First-principles data

Be<sub>2</sub>Re<sub>2</sub>N<sub>3</sub> (beryllium rhenium nitride) (space group P-3m1, No. 164); r2SCAN; average volume per atom 9.2 Å³/atom
BaIn2P2 (space group P21/m); r²SCAN+rVV10; average volume per atom 27.2 Å³/atom [lab value: volume 26.92 Å³/atom (90 K, diffraction)]
Hf<sub>3</sub>NbC<sub>4</sub> (hafnium niobium carbide) (space group R-3m, No. 166); PET-OMat-S (machine-learned potential); average volume per atom 12.2 Å³/atom
Tl<sub>3</sub>As<sub>2</sub>Cl<sub>9</sub> (space group P-1, No. 2), without spin polarization; r²SCAN+rVV10; average volume per atom 28.8 Å³/atom
SrCa<sub>2</sub>BiN (strontium calcium bismuth nitride) (space group Pmma, No. 51); r2SCAN; average volume per atom 25.1 Å³/atom
Li<sub>2</sub>CuSb (lithium copper antimonide) (space group F-43m, No. 216), uniaxial strain ∥ [111]: -1%; PET-OMat-S (machine-learned potential); average volume per atom 15.8 Å³/atom
TmSF (space group P6<sub>3</sub>/mmc, No. 194); r2SCAN; average volume per atom 18.7 Å³/atom
BaPd2Bi2 (space group P4/nmm); PBEsol; average volume per atom 25.7 Å³/atom
C (space group R-3m, No. 166), P = 1 GPa; rev-vdW-DF2; average volume per atom 8.7 Å³/atom [lab value: C (Fd-3m) at ambient pressure: volume 5.67 Å³/atom (293 K, diffraction)]
CuCrSe<sub>2</sub> (copper chromium selenide) (space group R3m, No. 160); r2SCAN; average volume per atom 19.1 Å³/atom [lab value: volume 18.89 Å³/atom (diffraction)]
CrTiF6 (space group P-1, No. 2); r²SCAN+U; average volume per atom 12.5 Å³/atom
BeTe (beryllium telluride) (space group F-43m, No. 216), (001) in-plane biaxial strain of +0.8%; PET-MAD-S 1.6 (machine-learned potential); average volume per atom 22.9 Å³/atom